First-principles data

At the PBEsol level, hexagonal close-packed La (-0.75% biaxial strain in the (10-10) plane) shows a density of states within about 0.2 eV of the Fermi level of 1.756 states/eV per atom, a Drude plasma energy (mean over directions) of 5.377 eV, a resistivity times mean free path, ρλ (mean over directions) of 8.110 10⁻¹⁶ Ω m², an energy relative to the unstrained cell of 0.867 meV/atom and a mean in-plane stress, positive in tension of -0.484 GPa.
According to PBE, cubic Ga2Li [Fm-3m] (on the lattice of AuGa2) has a density of states within about 0.2 eV of the Fermi level of 0.438 states/eV per atom, a mean Fermi velocity of 11.00 10⁵ m/s, an elastic constant C11 of 21.83 GPa, an elastic constant C12 of 20.86 GPa and an elastic constant C44 of -2.84 GPa.
At the PBE level, fcc Pb shows a density of states within about 0.2 eV of the Fermi level of 0.520 states/eV per atom and a mean Fermi velocity of 13.60 10⁵ m/s.
According to PBEsol+SOC, hexagonal WNb2CN2 [P-6m2] has a density of states within about 0.2 eV of the Fermi level of 0.274 states/eV per atom.
At the PBEsol level, Ni3Sn-type Rh3Mo shows a density of states within about 0.2 eV of the Fermi level of 0.791 states/eV per atom.
At the PBE level, AlB2-type ScB2 shows a density of states within about 0.2 eV of the Fermi level of 0.312 states/eV per atom and a mean Fermi velocity of 5.951 10⁵ m/s.
According to SCAN, Co2ZrSi2 [I4/mmm] has a density of states within about 0.2 eV of the Fermi level of 0.423 states/eV per atom.
According to r2SCAN, rock-salt TiN has a density of states within about 0.2 eV of the Fermi level of 0.409 states/eV per atom, a mean Fermi velocity of 7.266 10⁵ m/s, a Drude plasma energy (mean over directions) of 7.864 eV and a resistivity times mean free path, ρλ (mean over directions) of 5.997 10⁻¹⁶ Ω m². Experimentally, TiN (Fm-3m) has a plasma energy of 7 eV.
At the PBEsol level, orthorhombic Ga [Cmce] (at 20 GPa) shows a density of states within about 0.2 eV of the Fermi level of 0.140 states/eV per atom, a Drude plasma energy (mean over directions) of 5.944 eV and a resistivity times mean free path, ρλ (mean over directions) of 17.90 10⁻¹⁶ Ω m².
At the r2SCAN level, Li [Im-3m] (+1.6% biaxial strain in the (001) plane) shows a density of states within about 0.2 eV of the Fermi level of 0.438 states/eV per atom, a mean Fermi velocity of 9.244 10⁵ m/s, a Drude plasma energy (mean over directions) of 6.974 eV, a Drude plasma energy (in the basal plane) of 6.946 eV, a Drude plasma energy (along c) of 7.028 eV and a resistivity times mean free path, ρλ (mean over directions) of 9.605 10⁻¹⁶ Ω m². Measurements on unstrained Li (Im-3m) find a plasma energy of 6.4 eV (Drude fit to optical data) and a plasma energy of 6.4 eV (by fitting optical data).
According to PBE, the (100) surface of rammelsbergite (NiAs2) [Pnnm] (7.1 Å film) has a density of states within about 0.2 eV of the Fermi level of 0.494 states/eV per atom.
At the PBE level, a (110) film of PdNi3 (about 8 Å thick ({111} on the underlying cubic axes), with Au for the outermost Pd) shows a density of states within about 0.2 eV of the Fermi level of 1.614 states/eV per atom, a spin polarisation near the Fermi level of -77.73 % and a largest spin moment on one atom of 0.734 μB.
At the PBEsol level, tetragonal MoAg [P4/nmm] shows a density of states within about 0.2 eV of the Fermi level of 0.781 states/eV per atom.
According to r2SCAN, hexagonal Al2Mo [P6/mmm] has a density of states within about 0.2 eV of the Fermi level of 0.514 states/eV per atom, a mean Fermi velocity of 4.026 10⁵ m/s, a Drude plasma energy (mean over directions) of 5.023 eV, a Drude plasma energy (in the basal plane) of 5.012 eV, a Drude plasma energy (along c) of 5.044 eV and a resistivity times mean free path, ρλ (mean over directions) of 10.30 10⁻¹⁶ Ω m².
At the vdW-DF-C09 level, tetragonal CdTi [P4/nmm] shows a density of states within about 0.2 eV of the Fermi level of 0.577 states/eV per atom.
According to PBE+D3, NaCl-type LaP (-0.75% uniaxial strain along [001]) has a density of states within about 0.2 eV of the Fermi level of 0.096 states/eV per atom, an energy relative to the unstrained cell of 0.838 meV/atom and a uniaxial stress, positive in tension of -1.294 GPa.
According to PBE+SOC, LuAuGe [P63mc] (at 4 GPa) (remark: doubtful) has a density of states within about 0.2 eV of the Fermi level of 0.136 states/eV per atom.
According to r2SCAN, L12 Pt3In [Pm-3m] has a density of states within about 0.2 eV of the Fermi level of 0.712 states/eV per atom, a mean Fermi velocity of 4.195 10⁵ m/s, a Drude plasma energy (mean over directions) of 5.011 eV and a resistivity times mean free path, ρλ (mean over directions) of 9.671 10⁻¹⁶ Ω m².
At the optB88-vdW level, Ta2VTiC2 [P3m1] shows a density of states within about 0.2 eV of the Fermi level of 0.628 states/eV per atom.
At the PBEsol level, cubic Al2Sc [Fd-3m] (on the lattice of ScCo2) shows a density of states within about 0.2 eV of the Fermi level of 0.573 states/eV per atom.
According to PBE, tetragonal Sc2BGe2 [I4/mmm] has a density of states within about 0.2 eV of the Fermi level of 0.521 states/eV per atom.
At the PBE level, tetragonal AgCo2Mo [P4/mmm] shows a density of states within about 0.2 eV of the Fermi level of 1.263 states/eV per atom and a mean Fermi velocity of 2.327 10⁵ m/s.
At the r2SCAN level, ZrPtSi2 [Pmn21] shows a density of states within about 0.2 eV of the Fermi level of 0.262 states/eV per atom.
At the LDA level, cubic InRhLi2 [F-43m] (on the lattice of Li2AgIn) shows a density of states within about 0.2 eV of the Fermi level of 0.380 states/eV per atom and a mean Fermi velocity of 7.078 10⁵ m/s.
According to PBEsol, Heusler AlRu2Ti [Fm-3m] (remark: doubtful: the average over energy may be far from the value at the Fermi level itself, and can even change the other way) has a density of states within about 0.2 eV of the Fermi level of 0.909 states/eV per atom.
At the AM05 level, AlB2-type VB2 [P6/mmm] (+1.5% uniaxial strain along [11-20]) shows a density of states within about 0.2 eV of the Fermi level of 0.391 states/eV per atom, a mean Fermi velocity of 5.009 10⁵ m/s, a Drude plasma energy (mean over directions) of 6.123 eV, a resistivity times mean free path, ρλ (mean over directions) of 7.157 10⁻¹⁶ Ω m², an energy relative to the unstrained cell of 3.395 meV/atom and a uniaxial stress, positive in tension of 9.600 GPa.
According to PBEsol+SOC, Ag [Fm-3m] (+1.5% biaxial strain in the (001) plane, other dimensions held) (remark: doubtful) has a density of states within about 0.2 eV of the Fermi level of 0.275 states/eV per atom.
According to PBEsol, rhombohedral TiTaC2 [R3m] has a density of states within about 0.2 eV of the Fermi level of 0.350 states/eV per atom, a mean Fermi velocity of 5.013 10⁵ m/s, a Drude plasma energy (mean over directions) of 4.401 eV, a Drude plasma energy (in the basal plane) of 4.290 eV, a Drude plasma energy (along c) of 4.616 eV and a resistivity times mean free path, ρλ (mean over directions) of 13.60 10⁻¹⁶ Ω m².
At the LDA level, B2 MgSc shows a density of states within about 0.2 eV of the Fermi level of 1.245 states/eV per atom, a mean Fermi velocity of 2.928 10⁵ m/s, a shear modulus (Hill average) of 29.88 GPa, a Young's modulus (Hill average) of 76.05 GPa, an elastic constant C11 of 70.38 GPa and an elastic constant C12 of 48.39 GPa.
According to SCAN, beta-tin Si [I41/amd] has a density of states within about 0.2 eV of the Fermi level of 0.328 states/eV per atom, a mean Fermi velocity of 13.05 10⁵ m/s and an energy relative to the diamond structure of 414.5 meV/atom.
According to PBE, rhombohedral Ga2Li3 [R-3m] (+5.4% shear strain between [0001] and [11-20]) has a density of states within about 0.2 eV of the Fermi level of 0.180 states/eV per atom, a Drude plasma energy (mean over directions) of 5.708 eV and a resistivity times mean free path, ρλ (mean over directions) of 15.19 10⁻¹⁶ Ω m².
According to r2SCAN, A15 GaNb3 has a density of states within about 0.2 eV of the Fermi level of 1.368 states/eV per atom.